First-principles data

At the DFT-PBEsol level, tetragonal PtSi in P4/nmm, #129 shows a V/N of 14 Å³/atom. Measurements on PtSi (Pnma) find a volume of 14.79 Å³/atom (diffraction).
According to r2SCAN+rVV10, tetragonal Eu$_{2}$YbAsCl$_{3}$ in P4/mmm, #123 has a V/N of 28 Å³/atom.
According to SevenNet-l3i5 (machine-learned potential), tetragonal Ni$_{2}$SnIn in P4/mmm, #123 has a V/N of 16 Å³/atom.
According to r2SCAN+rVV10, orthorhombic K$_{2}$NiAs$_{2}$ in Cmcm, #63 has a V/N of 26 Å³/atom. Measurements on K2NiAs2 (Cmcm) find a volume of 26.32 Å³/atom (diffraction).